Computed values

According to r²SCAN, CaCu2Sb2 [P4/nmm, tetragonal] has an average volume per atom of 21.5 Å³ per atom.
At the r²SCAN level, Ca2IrPtSn4 [Amm2, orthorhombic] shows an absorption cross section per particle volume (C_abs/V) for a small sphere immersed in water, 400 to 700 nm of 15 μm²/μm³ and an absorption cross section per particle volume (C_abs/V) for a small sphere immersed in water, 700 to 1350 nm of 6.9 μm²/μm³.
According to PBEsol, KLuO2 [P63/mmc] has a Debye temperature from elastic wave velocities of 385.9 K.
According to HSE06, AsTeU [P4/nmm, tetragonal] (under biaxial strain of +4.5% in the (001) plane, other dimensions fixed) has a total magnetic moment per atom of 0.84 μ_B/atom. As measured, unstrained AsTeU (I4/mmm) has a saturation moment per atom of 0.43 μB (magnetization).
At the revPBE+D3 level, orthorhombic B2Os [Pmmn, orthorhombic] shows an average volume per atom of 9.0 Å³ per atom. In experiments on B2Os (Pmmn), the volume is 9.14 Å³/atom (diffraction).
At the r²SCAN level, BaNiSn6 [R-3m, rhombohedral] shows a shortest Ni–Sn bond length of 2.57 Å and a shortest Ba–Sn bond length of 3.66 Å.
According to r²SCAN, F9Hg2LiRb3 [P-3m1, trigonal] has a mean Bader basin volume V_Bader of Rb of 24.4 Å3, a mean Bader basin volume V_Bader of Li of 3.1 Å3, a mean Bader basin volume V_Bader of Hg of 16.0 Å3 and a mean Bader basin volume V_Bader of F of 14.9 Å3.
At the r²SCAN level, H2SZr [R3m, rhombohedral] shows a formation energy per atom of -1.03 eV per atom.